Computed values

MoGeSi [P4/nmm], element: Ge / a learned potential, harmonic, at constant volume, on a structure that the potential relaxed and DFT didn't / harmonic heat capacity at 298 K by a learned potential: 64.8 J/(mol K)
Ga9Ni7 [P-3m1] / a learned potential, quasi-harmonic to first order, at constant pressure, on a structure that the potential relaxed and DFT didn't / heat capacity at constant pressure at 300 K by a learned potential: 387 J/(mol K)
USc2YO6 [Pmc21] / PBEsol, harmonic, at constant volume / harmonic heat capacity at 298 K by PBEsol: 205 J/(mol K)
titanium (Ti) [Fm-3m] / GGA-PBEsol / mean linear thermal expansion coefficient at 300 K: 8.199 10⁻⁶/K / mean Grüneisen parameter at 300 K: 1.137 / heat capacity at constant pressure at 300 K: 25.05 J/(mol K) / entropy at 298.15 K: 34.56 J/(mol K) [lab value: Ti (P63/mmc): Grüneisen parameter = 1.15 (295 K, from tabulated expansion); Ti (hexagonal, P63/mmc): linear thermal expansion coefficient = 8.2 10⁻⁶/K; Ti (phase not stated): heat capacity = 25 J/(mol K) (293 K, labelled c_v in source); Ti (α, P63/mmc): standard entropy = 7.24 cal/(mol K) (298 K)]